{"formula": "RhNi4", "sg": "I4/mmm", "xc": "r2SCAN", "density of electronic states at ε_F [per eV per atom]": 1.11}
{"formula": "Ta4AlC3", "sg": "P63/mmc", "case": "at 600 K", "xc": "r2SCAN", "third-order force as a percentage of the second-order force for classical thermal displacements": 17, "4ph percentage of the scattering rate of heat-carrying modes": 19, "Wigner coherence term as a percentage of total κ_L": 1}
{"formula": "Mg0.75Mn0.25CuSb", "sg": "F-43m", "case": "random alloy", "xc": "r2SCAN", "mean nearest-neighbor Mg–Cu bond distance [Å]": 2.67, "mean nearest-neighbor Mn–Cu bond distance [Å]": 2.65}
{"formula": "half-Heusler MnPtSn", "sg": "F-43m", "xc": "r2SCAN", "Mn 3d contribution to N(E_F) in states per eV per Mn atom": 0.50, "Pt 5d contribution to N(E_F) in states per eV per Pt atom": 0.25, "Sn 5s contribution to N(E_F) in states per eV per Sn atom": 0.058, "Sn 5p contribution to N(E_F) in states per eV per Sn atom": 0.64}
{"formula": "Hg7InS6Cl5", "sg": "P-1", "xc": "r2SCAN+rVV10", "hole effective mass at 5° from the a axis [mₑ]": 1.2, "hole mass along an axis tilted 17° from [1−11] [mₑ]": 13, "hole mass along an axis tilted 14° from [011] [mₑ]": 18}
{"formula": "4H-Ge", "sg": "P63/mmc", "case": "-0.8% uniaxial strain along [11-20]", "xc": "PBEsol", "lowest q = 0 optical phonon frequency ν_opt (minus sign if imaginary) [cm-1]": 46.48}
{"formula": "CuPO3F·2H2O", "sg": "P2_1/c", "xc": "r2SCAN+U+rVV10", "largest local spin moment inside an integration sphere [μ_B]": 0.76, "ΔE (lowest non-altermagnetic order minus lowest altermagnetic order) [meV per magnetic atom]": -3.0}
{"formula": "CaCd2As2", "sg": "P-3m1", "xc": "HSE06 + SOC", "intrinsic a-axis conductivity normalised by the relaxation time τ at 600 K [×10¹⁸ per Ω m s]": 0.00062, "intrinsic a-axis conductivity normalised by the relaxation time τ at 900 K [×10¹⁸ per Ω m s]": 0.021, "intrinsic c-axis conductivity per unit relaxation time (σ_c/τ) at T = 600 K [×10¹⁸ per Ω m s]": 0.00036, "intrinsic c-axis conductivity per unit relaxation time (σ_c/τ) at T = 900 K [×10¹⁸ per Ω m s]": 0.011}
{"formula": "L10 PtNi", "case": "neutral Ni vacancy (V_Ni)", "xc": "r2SCAN", "vacancy-induced change in total magnetic moment [μ_B]": -0.61}
{"formula": "C15H11ClO4", "sg": "P2_1", "xc": "r2SCAN+rVV10", "b-axis hole effective mass [mₑ]": 2.6}
{"formula": "β-Si3N4", "sg": "P6_3/m", "case": "Mg dopant on a Si site paired with an O dopant on a N site (Mg_Si–O_N)", "xc": "r2SCAN", "remark": "the host may rearrange around Mg_Si–O_N(-3); the host may rearrange around O_N(-1)", "binding energy (isolated defects minus complex) for (Mg_Si–O_N)′′′ from Mg_Si′′ + O_N′ [eV]": -0.50}
{"formula": "Nb2O5", "sg": "P-1", "experiment": "Nb2O5 (C2/c): volume 11.91 Å³/atom (diffraction)", "xc": "PET-OMAD-S+D3(BJ) (machine-learned potential)", "volume per atom [Å³ per atom]": 12.5}
{"formula": "WTa3Se2S6", "sg": "Imm2", "xc": "r2SCAN+rVV10", "volume per atom [Å³ per atom]": 19.8}
{"formula": "GaAg2Mg5", "sg": "Pbam", "xc": "r2SCAN", "ε_2^inter(0.5 eV)": 128, "ε_2^inter(0.75 eV)": 101, "ε_2^inter(1 eV)": 76, "ε_2^inter(1.25 eV)": 54, "ε_2^inter(1.5 eV)": 39, "ε_2^inter(2 eV)": 20}
{"formula": "cubic CaF2 (111)/orthorhombic Sr2PdO3 (101) heterostructure, lattice match 2", "xc": "r2SCAN+rVV10 with HSE06 band edges", "valence band offset of CaF2 with respect to Sr2PdO3 [eV]": -5.20, "conduction band offset of CaF2 with respect to Sr2PdO3 [eV]": 2.26}
{"formula": "WAu4O5", "sg": "I-4", "xc": "r2SCAN+U", "density ρ [g/cm³]": 9.07, "energy above the convex hull of competing phases [meV per atom]": 206}